Simulation summary

Crystal & Symmetry & Case & Functional & Result & measured \\
\hline
3R-AlCuO2 & - & - & PET-OMAD-S (machine-learned potential) & entropy at 298.15 K 67.36 J/(mol K) & standard entropy = 16 cal/(mol K) (298 K) \\
AgLi2AsSe4 & I-42m & - & a learned potential, harmonic, at constant volume, on a structure that the potential relaxed and DFT didn't & harmonic heat capacity at 298 K by a learned potential 180.8 J/(mol K) & - \\
Li2AgPb & F-43m & - & PET-OMAD-S (machine-learned potential) & lowest optical phonon at the zone centre (negative if imaginary) 108.9 cm⁻¹; mean linear thermal expansion coefficient at 300 K 27.77 10⁻⁶/K; mean Grüneisen parameter at 300 K 1.733; heat capacity at constant pressure at 300 K 97.08 J/(mol K); entropy at 298.15 K 150.64 J/(mol K) & - \\
ordered MgTe0.5Se0.5 & Cm & - & PBEsol & mean electronic relative permittivity 5.252; mean linear thermal expansion coefficient at 300 K 3.454 10⁻⁶/K; mean Grüneisen parameter at 300 K 0.324; heat capacity at constant pressure at 300 K 46.60 J/(mol K); entropy at 298.15 K 72.96 J/(mol K); long-wavelength refractive index (mean over directions) 2.292 & - \\
AlBAs2 & P-4m2 & - & PBEsol & lowest optical phonon at the zone centre (negative if imaginary) 116.9 cm⁻¹; mean linear thermal expansion coefficient at 300 K 4.607 10⁻⁶/K; thermal expansion coefficient across the c axis at 300 K 4.600 10⁻⁶/K; thermal expansion coefficient along the c axis at 300 K 4.622 10⁻⁶/K; mean Grüneisen parameter at 300 K 0.701; heat capacity at constant pressure at 300 K 81.80 J/(mol K) & - \\
LiBF4 & I41/a & - & a learned potential, harmonic, on a structure that the potential relaxed and DFT didn't & ratio of the lowest phonon gap's upper edge to its lower (1 if there is no gap) by a learned potential 1.09; zero-point energy by a learned potential 85.9 meV per atom; vibrational entropy at 298 K by a learned potential 114.0 J/(mol K) & - \\
Sn2InRbTe6 & P1 & element: Rb & a learned potential, harmonic, at constant volume, on a structure that the potential relaxed and DFT didn't & harmonic heat capacity at 298 K by a learned potential 243 J/(mol K) & - \\
Ni2PrAs2 & P4/nmm & - & r2SCAN, quasi-harmonic to first order, at constant pressure, with the electrons' part, if any & heat capacity at constant pressure at 300 K by r2SCAN 123.0 J/(mol K) & - \\
zinc-blende BeSe & F-43m & - & PBEsol & mean linear thermal expansion coefficient at 300 K 6.803 10⁻⁶/K; mean Grüneisen parameter at 300 K 0.841; heat capacity at constant pressure at 300 K 39.56 J/(mol K); entropy at 298.15 K 43.20 J/(mol K) & - \\
V2TiH & P4/nmm & double counting: fixed, kelvin: 600 & PBEsol+DMFT at 600 K with a fixed double counting & magnetic ions' share of the states at the poorer edge of the gap by DMFT, taken as 0 if there is no gap or a wide band sets it 0.0 %; electronic heat capacity coefficient by DMFT 15.2 mJ/(mol K²) & - \\
GaTaO4 & Cmmm & element: Ta & r2SCAN, harmonic, at constant volume & harmonic heat capacity at 298 K by r2SCAN 111.6 J/(mol K) & - \\
Ni2MgH5 & Cmmm & - & PBEsol, harmonic & ratio of the lowest phonon gap's upper edge to its lower (1 if there is no gap) by PBEsol 1.1; zero-point energy by PBEsol 126.8 meV per atom; vibrational entropy at 298 K by PBEsol 106.4 J/(mol K); harmonic heat capacity at 298 K by PBEsol 110.4 J/(mol K) & - \\
CsBa2LuS4 & Cmmm & - & PBEsol, harmonic & ratio of the lowest phonon gap's upper edge to its lower (1 if there is no gap) by PBEsol 1; zero-point energy by PBEsol 25.8 meV per atom; vibrational entropy at 298 K by PBEsol 312.0 J/(mol K); harmonic heat capacity at 298 K by PBEsol 190.4 J/(mol K) & - \\
rock-salt ScSe & Fm-3m & - & PBEsol & mean linear thermal expansion coefficient at 300 K 14.70 10⁻⁶/K; mean Grüneisen parameter at 300 K 2.001; heat capacity at constant pressure at 300 K 49.24 J/(mol K); entropy at 298.15 K 69.24 J/(mol K) & - \\
AlCo & R-3m & - & PBEsol & mean linear thermal expansion coefficient at 300 K 9.187 10⁻⁶/K; mean Grüneisen parameter at 300 K 1.676; heat capacity at constant pressure at 300 K 43.92 J/(mol K); entropy at 298.15 K 42.66 J/(mol K) & AlCo (cubic, Pm-3m): standard entropy = 54.4 J/(mol K) (298 K) \\
alpha-Ga2O3 & R-3c & - & PET-OMAD-S (machine-learned potential) & lowest optical phonon at the zone centre (negative if imaginary) 145.1 cm⁻¹; mean linear thermal expansion coefficient at 300 K 7.347 10⁻⁶/K; mean Grüneisen parameter at 300 K 1.435; heat capacity at constant pressure at 300 K 95.35 J/(mol K); entropy at 298.15 K 85.00 J/(mol K) & linear thermal expansion coefficient = 9.347 10⁻⁶/K (along c, 273 K, constant); Ga2O3 (C2/m): standard entropy = 84.68 J/(mol K) (298 K); Ga2O3 (β, C2/m): heat capacity = 22 cal/(mol K) (298 K) \\
CuAgI2 & P-4m2 & temperature: 300 & PET-OMAD, anharmonic (SCPH), at 300 K (on a structure that the potential relaxed and DFT didn't) & volume at 300 K by SCPH in a learned potential 30.19 Å³ per atom; vibrational entropy at 300 K by SCPH in a learned potential 198.4 J/(mol K) & - \\
L12 Pd3Sc & Pm-3m & - & PBEsol & lowest optical phonon at the zone centre (negative if imaginary) 140.1 cm⁻¹; mean linear thermal expansion coefficient at 300 K 11.14 10⁻⁶/K; mean Grüneisen parameter at 300 K 2.155; heat capacity at constant pressure at 300 K 98.80 J/(mol K); entropy at 298.15 K 138.72 J/(mol K) & - \\
Ir3Zr5B & P63/mcm & - & a learned potential, quasi-harmonic to first order, at constant pressure, on a structure that the potential relaxed and DFT didn't & heat capacity at constant pressure at 300 K by a learned potential 210.6 J/(mol K) & - \\
GaSrSiH & P3m1 & - & PBEsol & lowest optical phonon at the zone centre (negative if imaginary) 130.7 cm⁻¹; mean linear thermal expansion coefficient at 300 K 13.41 10⁻⁶/K; thermal expansion coefficient across the c axis at 300 K 8.705 10⁻⁶/K; thermal expansion coefficient along the c axis at 300 K 22.83 10⁻⁶/K; mean Grüneisen parameter at 300 K 1.186; heat capacity at constant pressure at 300 K 75.96 J/(mol K) & - \\
Pb2Nd2O7 & Fd-3m & element: Nd & r2SCAN, harmonic & ratio of the lowest phonon gap's upper edge to its lower (1 if there is no gap) by r2SCAN 1.03; zero-point energy by r2SCAN 54.3 meV per atom; vibrational entropy at 298 K by r2SCAN 262 J/(mol K); mean frequency of Nd's vibrations by r2SCAN 127 cm⁻¹; mean force constant of Nd by r2SCAN 169 N/m; root-mean-square displacement of Nd along one axis at 0 K by r2SCAN 0.0331 Å & - \\
Al4IrRh3 & I4/mmm & - & PET-MAD, by thermodynamic integration & melting point by a universal potential 2490 K; heat of fusion by a universal potential 392.8 kJ/mol; change of volume on melting by a universal potential 11.9 % & - \\
ReTi & Pm-3m & - & PBEsol & mean linear thermal expansion coefficient at 300 K 6.256 10⁻⁶/K; mean Grüneisen parameter at 300 K 1.771; heat capacity at constant pressure at 300 K 47.26 J/(mol K); entropy at 298.15 K 59.36 J/(mol K) & - \\
ε-Ti2N & P42/mnm & - & PBEsol & lowest optical phonon at the zone centre (negative if imaginary) 75.65 cm⁻¹; mean linear thermal expansion coefficient at 300 K 5.412 10⁻⁶/K; mean Grüneisen parameter at 300 K 1.325; heat capacity at constant pressure at 300 K 58.53 J/(mol K); entropy at 298.15 K 51.54 J/(mol K) & - \\